r²SCAN gives Sc4RhAg (space group F-43m, #216) a formation energy relative to the convex hull of 0.0 meV atom⁻¹, an atomization energy per atom of 4.55 eV/atom, a DOS(EF) of 0.87 per eV per atom, a band-structure Sommerfeld coefficient γ_band of 12.24 mJ/(mol K²) and a mass per unit volume of 5.24 g/cm3.

r²SCAN predicts that Cr2MnSi6 (space group C222, #21) has a formation energy relative to the convex hull of 69 meV atom⁻¹, an atomization energy per atom of 4.43 eV/atom, a DOS(EF) of 0.27 per eV per atom, a band-structure Sommerfeld coefficient γ_band of 5.67 mJ/(mol K²) and a mass per unit volume of 5.21 g/cm3.

r²SCAN gives ScIrB4 (space group Pbam) a formation energy relative to the convex hull of 15 meV atom⁻¹, an atomization energy per atom of 6.61 eV/atom, a DOS(EF) of 0.22 per eV per atom, a band-structure Sommerfeld coefficient γ_band of 3.06 mJ/(mol K²), a mass per unit volume of 8.12 g/cm3 and an energy of formation including the spin-orbit interaction of -0.625 eV/atom.

r²SCAN predicts that Y2InN (space group Cmcm) has a formation energy relative to the convex hull of 76 meV atom⁻¹, an atomization energy per atom of 5.08 eV/atom, a DOS(EF) of 0.31 per eV per atom, a band-structure Sommerfeld coefficient γ_band of 2.92 mJ/(mol K²) and a mass per unit volume of 6.21 g/cm3.

r²SCAN+rVV10 predicts that Na3Cr2VTe6 (space group C2/m, #12) has a formation energy relative to the convex hull of 13 meV atom⁻¹, an atomization energy per atom of 3.32 eV/atom, a DOS(EF) of 0.31 per eV per atom, a band-structure Sommerfeld coefficient γ_band of 8.9 mJ/(mol K²), a mass per unit volume of 5.28 g/cm3 and an energy of formation including the spin-orbit interaction of -0.745 eV/atom.

r²SCAN gives TiNi4Cu (space group F-43m) a formation energy relative to the convex hull of 79 meV atom⁻¹, an atomization energy per atom of 4.76 eV/atom, a DOS(EF) of 0.59 per eV per atom, a band-structure Sommerfeld coefficient γ_band of 8.34 mJ/(mol K²) and a mass per unit volume of 8.26 g/cm3.

r²SCAN+rVV10 gives La6AlTe2 (space group P-62m, #189) a formation energy relative to the convex hull of 35 meV atom⁻¹, an atomization energy per atom of 4.70 eV/atom, a DOS(EF) of 0.74 per eV per atom, a band-structure Sommerfeld coefficient γ_band of 15.75 mJ/(mol K²), a mass per unit volume of 6.40 g/cm3 and an energy of formation including the spin-orbit interaction of -0.902 eV/atom.

r²SCAN gives La6Pt2Sn (space group Immm) a formation energy relative to the convex hull of 85 meV atom⁻¹, an atomization energy per atom of 5.04 eV/atom, a DOS(EF) of 0.93 per eV per atom, a band-structure Sommerfeld coefficient γ_band of 19.80 mJ/(mol K²), a mass per unit volume of 7.84 g/cm3 and an energy of formation including the spin-orbit interaction of -0.782 eV/atom.

r²SCAN gives PdTe2 (space group Pa-3) a formation energy relative to the convex hull of 43 meV atom⁻¹, an atomization energy per atom of 3.17 eV/atom, a DOS(EF) of 0.42 per eV per atom, a band-structure Sommerfeld coefficient γ_band of 2.97 mJ/(mol K²), a mass per unit volume of 8.11 g/cm3 and an energy of formation including the spin-orbit interaction of -0.284 eV/atom. In the lab, PdTe2 (Cd(OH)2 (C6) type, P-3m1) shows a density of 8.3 g/cm³ (single crystal, X-ray density). In the lab, PdTe2 (P-3m1) shows a formation enthalpy of -75.75 kJ/mol (298.15 K, solution calorimetry). In the lab, PdTe2 (P-3m1) shows a Sommerfeld coefficient of 6 mJ/(mol K²) (from 0.4 to 3 K, from the normal state's heat capacity, on a single crystal).

r²SCAN predicts that Tb2Fe17C3 (space group R-3m, #166) has a formation energy relative to the convex hull of 47 meV atom⁻¹, a DOS(EF) of 0.51 per eV per atom, a band-structure Sommerfeld coefficient γ_band of 26.4 mJ/(mol K²), a mass per unit volume of 7.88 g/cm3 and a μ_net without 4f moments of 41.88 μB per formula unit.

r²SCAN predicts that MnFe2 (space group I4/mmm, #139) has a formation energy relative to the convex hull of 101 meV atom⁻¹, an atomization energy per atom of 4.09 eV/atom, a DOS(EF) of 0.58 per eV per atom, a band-structure Sommerfeld coefficient γ_band of 4.08 mJ/(mol K²) and a mass per unit volume of 7.53 g/cm3.

r²SCAN gives Sc5Mg2Ni2Cu (space group P4/mbm, #127) a formation energy relative to the convex hull of 15 meV atom⁻¹, an atomization energy per atom of 3.94 eV/atom, a DOS(EF) of 0.63 per eV per atom, a band-structure Sommerfeld coefficient γ_band of 14.8 mJ/(mol K²) and a mass per unit volume of 3.88 g/cm3.

r²SCAN+rVV10 predicts that Cs2Pa2NpSe6 (space group C2/m, #12) has a formation energy relative to the convex hull of 38 meV atom⁻¹, an atomization energy per atom of 4.97 eV/atom, a DOS(EF) of 0.28 per eV per atom, a band-structure Sommerfeld coefficient γ_band of 7.2 mJ/(mol K²), a mass per unit volume of 6.01 g/cm3 and an energy of formation including the spin-orbit interaction of -1.638 eV/atom.

r²SCAN gives La2Pd5Ga4 (space group Fmmm) a formation energy relative to the convex hull of 51 meV atom⁻¹, an atomization energy per atom of 4.42 eV/atom, a DOS(EF) of 0.59 per eV per atom, a band-structure Sommerfeld coefficient γ_band of 15.2 mJ/(mol K²) and a mass per unit volume of 8.47 g/cm3.

r²SCAN predicts that ordered Ba0.5Ca0.5CuZn (space group P-3m1, #164) has a formation energy relative to the convex hull of 54 meV atom⁻¹, an atomization energy per atom of 2.62 eV/atom, a DOS(EF) of 0.53 per eV per atom, a band-structure Sommerfeld coefficient γ_band of 3.75 mJ/(mol K²) and a mass per unit volume of 5.21 g/cm3.

r²SCAN predicts that HfZrNiP (space group P2_1/m, #11) has a formation energy relative to the convex hull of 0.0 meV atom⁻¹, an atomization energy per atom of 6.10 eV/atom, a DOS(EF) of 0.46 per eV per atom, a band-structure Sommerfeld coefficient γ_band of 4.36 mJ/(mol K²), a mass per unit volume of 9.10 g/cm3 and an energy of formation including the spin-orbit interaction of -1.076 eV/atom.

r²SCAN gives Sc2ZrCuO (space group P4/mmm) a formation energy relative to the convex hull of 135 meV atom⁻¹, an atomization energy per atom of 5.39 eV/atom, a DOS(EF) of 0.46 per eV per atom, a band-structure Sommerfeld coefficient γ_band of 5.40 mJ/(mol K²) and a mass per unit volume of 5.31 g/cm3.

r²SCAN gives AgZnIn (space group P3m1, #156) a formation energy relative to the convex hull of 127 meV atom⁻¹, an atomization energy per atom of 2.18 eV/atom, a DOS(EF) of 0.33 per eV per atom, a band-structure Sommerfeld coefficient γ_band of 2.31 mJ/(mol K²) and a mass per unit volume of 8.38 g/cm3.

r²SCAN+rVV10 gives Y3Te2S (space group I4/mmm, #139) a formation energy relative to the convex hull of 94 meV atom⁻¹, an atomization energy per atom of 5.27 eV/atom, a DOS(EF) of 0.39 per eV per atom, a band-structure Sommerfeld coefficient γ_band of 5.52 mJ/(mol K²), a mass per unit volume of 5.79 g/cm3 and an energy of formation including the spin-orbit interaction of -1.748 eV/atom.

r²SCAN predicts that SrLaMg2 (space group P4/mmm, #123) has a formation energy relative to the convex hull of 35 meV atom⁻¹, an atomization energy per atom of 2.36 eV/atom, a DOS(EF) of 0.79 per eV per atom, a band-structure Sommerfeld coefficient γ_band of 7.44 mJ/(mol K²) and a mass per unit volume of 3.33 g/cm3.

r²SCAN gives Ti2Ni3Zn2 (space group R-3m, #166) a formation energy relative to the convex hull of 46 meV atom⁻¹, an atomization energy per atom of 4.11 eV/atom, a DOS(EF) of 0.51 per eV per atom, a band-structure Sommerfeld coefficient γ_band of 8.40 mJ/(mol K²) and a mass per unit volume of 7.14 g/cm3.

r²SCAN predicts that Zr3Pd2PtIn3 (space group P-62m) has a formation energy relative to the convex hull of 40 meV atom⁻¹, an atomization energy per atom of 4.97 eV/atom, a DOS(EF) of 0.32 per eV per atom, a band-structure Sommerfeld coefficient γ_band of 6.84 mJ/(mol K²), a mass per unit volume of 9.68 g/cm3 and an energy of formation including the spin-orbit interaction of -0.731 eV/atom.

r²SCAN+rVV10 predicts that Bi3Te2Se (space group P-3m1, #164) has a formation energy relative to the convex hull of 32 meV atom⁻¹, an atomization energy per atom of 2.81 eV/atom, a DOS(EF) of 0.03 per eV per atom, a band-structure Sommerfeld coefficient γ_band of 0.42 mJ/(mol K²), a mass per unit volume of 8.01 g/cm3 and an energy of formation including the spin-orbit interaction of -0.188 eV/atom.

r²SCAN gives BaPtIn (space group C2/m, #12) a formation energy relative to the convex hull of 18 meV atom⁻¹, an atomization energy per atom of 4.18 eV/atom, a DOS(EF) of 0.63 per eV per atom, a band-structure Sommerfeld coefficient γ_band of 4.47 mJ/(mol K²), a mass per unit volume of 8.46 g/cm3 and an energy of formation including the spin-orbit interaction of -0.782 eV/atom.